When huanghoite (BaC2CeFO6) is calculated with r2SCAN+U, the gap slope with pressure is -4.4 meV/GPa, the calculated gap slope with log volume is 0.33 eV, the calculated least direct gap slope with log volume is 0.30 eV, the log moment slope with log volume is 0.02 and the hydrostatic bulk modulus is 75.0 GPa.

When manganese tantalum oxide (MnTaO4) (space group P2/c) is calculated with r2SCAN+U, the energy above hull is 8 meV/atom, the density is 7.56 g/cm³ and the formation energy with spin-orbit coupling is -2.703 eV/atom.

We ran HSE06 on a vacant Si site complexed with Hf incorporated on the Si sublattice in low quartz (silica) (remark: the host may rearrange around Hf_Si–v_Si(-1); Hf_Si–v_Si can rearrange into a lower defect) and found that its binding energy (positive if they attract) (Fermi level at mid-gap) is 3.84 eV.

When an interstitial H atom in O12Sc6Te (space group R-3) (under the most favorable growth conditions for the defect) is calculated with r2SCAN with HSE06 band edges, the formation energy with Fermi level in mid gap is 0.82 eV.

We ran r2SCAN+U on delafossite palladium cobaltate and found that its interband ε2 (3 eV) is 9.4 and its interband ε2 (5 eV) is 6.3.

We ran r²SCAN on Na3LiP2O7 (space group C2221) and found that its electron effective mass is 0.52 electron masses.

We ran r²SCAN on sodium lithium copper fluoride (Na2LiCuF6) (space group P2_1/c) and found that its mean Bader basin volume (Na) is 8.0 Å³, its mean Bader basin volume (Li) is 2.9 Å³, its mean Bader basin volume (Cu) is 6.9 Å³ and its mean Bader basin volume (F) is 13.6 Å³.

When MoCrAl (space group I4mm) is calculated with r2SCAN + SOC, the orbital moments (spins along c, Cr) is -0.010 μB.

We ran PET-OMat-S (machine-learned potential) on the La-Mn-Sn compound La2MnSn (space group R3m) (remark: not the ground state) and found that its lowest optical phonon at the zone centre (negative if imaginary) is 89.58 cm⁻¹.

We ran r2SCAN with HSE06 band edges on Ta on the In site in wolframite-type indium tantalate (under the most favorable growth conditions for the defect) and found that its formation energy with Fermi level in mid gap is -1.68 eV.

When the Ni-Pt compound NiPt2 (space group C2/m) is calculated with r²SCAN, the volume is 14.0 Å³ per atom.

We ran r2SCAN+rVV10 on C4H11Br2N (space group Pnma) and found that its nearest neighbours (C–H) is 1.09 Å, its nearest neighbours (C–N) is 1.49 Å, its nearest neighbours (C–Br) is 1.95 Å and its nearest neighbours (H–Br) is 2.74 Å.

We ran r²SCAN on phenakite-type FLiBe and found that its shear modulus is 18.6 GPa, its Young's modulus is 50.0 GPa, its Poisson ratio is 0.35, its density is 2.19 g/cm³, its hydrostatic bulk modulus is 53.9 GPa and its universal anisotropy index is 0.40.

When sodium cobalt oxide (Na7Co2O6) (space group C2/c) is calculated with RPBE, the volume is 15.5 Å³ per atom. Experiment gives Na7Co2O6 (C2/c) a volume of 14.47 Å³/atom (diffraction).

We ran r2SCAN+rVV10 shifted to the HSE06 gap on C3H6AgClN4 (space group Pnma) and found that its onset of direct absorption at 1 per μm is 3.73 eV, its calculated onset above band gap is 0.07 eV, its onset of direct absorption at 10 per μm is 5.05 eV, its direct absorption at 589 nm is 0.00 per μm and its efficiency of an ideal solar cell 0.5 μm thick by direct absorption is 0.4 %.

When HfAs (space group P4/nmm) is calculated with HSE06, the lowest optical phonon at the zone centre (negative if imaginary) is 51.88 cm⁻¹.

We ran r²SCAN on thallium osmium fluoride (Tl2OsF6) (space group P-3m1) and found that its energy above hull is 11 meV/atom, its cohesive energy is 3.94 eV/atom, its density is 7.98 g/cm³ and its formation energy with spin-orbit coupling is -1.947 eV/atom.

We ran r2SCAN+rVV10 on C16H22CuN4O10 (space group P-1) and found that its nearest neighbours (H–O) is 0.97 Å, its nearest neighbours (N–H) is 1.02 Å, its nearest neighbours (H–C) is 1.08 Å, its nearest neighbours (C–O) is 1.25 Å, its nearest neighbours (N–C) is 1.33 Å and its nearest neighbours (Cu–O) is 1.92 Å.

When a neutral F vacancy in LiF (rock-salt, charge 0, unpaired electrons: 1) is calculated with RPA+ on HSE06's orbitals (remark: not checked against measurements), the formation energy (against half a free F2 molecule) is 7.63 eV.

We ran HSE06 on the arsenic 3d5/2 core state in AsCa4NTe (space group Cmcm) and found that its binding energy from the valence band top is 38.93 eV.

When Rb2YScSe3S (space group Pm) is calculated with HSE06, the formation energy is -1.90 eV per atom.

When Hf2ZrN4 (space group Cmcm) is calculated with a calculation of effective masses (r2SCAN on HSE06's structure, without spin-orbit coupling), the distance from the electrons' edge to the other spin's is 0.00 eV, the electrons' distance to the next band at their edge is 1.07 eV, the holes' least distance to the next band, among the states near their edge is 0.25 eV, the hole mass in the lightest direction is 0.38 mₑ, the hole mass in the heaviest direction is 4.09 mₑ and the distance from the holes' edge to the other spin's is 0.00 eV.

When Sc3RuGa2 (space group P4/mmm) is calculated with r²SCAN, the field gradient Vzz (Ru) is 4.14 ×10²¹ V/m², the field gradient's asymmetry (Ru) is 0.00, the quadrupole coupling size (Ru) is 46.0 MHz, the highest NQR line (Ru) is 13.8 MHz, the field gradient Vzz (Ga) is -1.65 ×10²¹ V/m² and the field gradient's asymmetry (Ga) is 0.00.

When a (12-32) slab of Ti-Cu-Al compound Ti2CuAl3 (space group R-3m) is calculated with r²SCAN, the surface energy is 1.95 J/m².

We ran r2SCAN+rVV10 on the Ba-Sr-Bi compound BaSrBi4 (space group Pm) and found that its elastic constant (C44) is 20.1 GPa, its elastic constant (C55) is 16.9 GPa, its elastic constant (C66) is 27.9 GPa, its elastic constant (C15) is -2.1 GPa, its elastic constant (C25) is -1.5 GPa and its elastic constant (C35) is 0.1 GPa.

When strontium scandium tantalum sulfide (Sr2ScTaS6) (space group P2_1/c) is calculated with r2SCAN + SOC (remark: The undoped crystal's own electrons and holes change the coefficient by 10 μV/K or more up to 10¹⁸ per cm³ at 900 K, and the second set's often at heavier doping and lower temperature too. Those values hang on the gap, and on giving electrons and holes the same relaxation time. r2SCAN usually makes a gap too narrow. HSE06 gives these bands a gap of 1.62 eV), the undoped Seebeck coefficient (best conducting, 600 K) is -471 μV/K, the undoped Seebeck coefficient (best conducting, 900 K) is -486 μV/K, the undoped Seebeck coefficient (second, 600 K) is -392 μV/K, the undoped Seebeck coefficient (second, 900 K) is -438 μV/K, the undoped Seebeck coefficient (third, 600 K) is -166 μV/K and the undoped Seebeck coefficient (third, 900 K) is -300 μV/K.

When B3Dy2Na3O9 (space group Amm2) is calculated with r²SCAN (remark: 4f levels left out), the energy above hull is 11 meV/atom and the density is 5.07 g/cm³.

When P21/c XeF4(11-1) on P4/nmm PrOI(001) is calculated with r2SCAN+rVV10 with HSE06 band edges (remark: 4f levels left out), the valence offset (film less substrate) is -2.80 eV and the conduction offset (film less substrate) is -2.47 eV.

We ran r2SCAN+U shifted to the HSE06 gap on AsCoNaO4 (space group R-3) and found that its refractive index at long wavelengths is 1.71, its electronic permittivity is 2.94, its refractive index at 589 nm is 1.74, its birefringence at long wavelengths is 0.021, its birefringence at 589 nm is 0.024 and its Abbe number is 36.

We ran PBEsol on the Zr-Ti-Li-In compound ZrTiLiIn (space group P4mm) (remark: doubtful) and found that its phonon-limited resistivity at 300 K is 39.2 μΩ cm.

When LiPbGaF6 (space group P-31c) is calculated with PBE0, the calculated band gap is 7.22 eV.

We ran HSE06 on CsSSbTe (space group R3m) and found that its lowest optical phonon at the zone centre (negative if imaginary) is -26.08 cm⁻¹.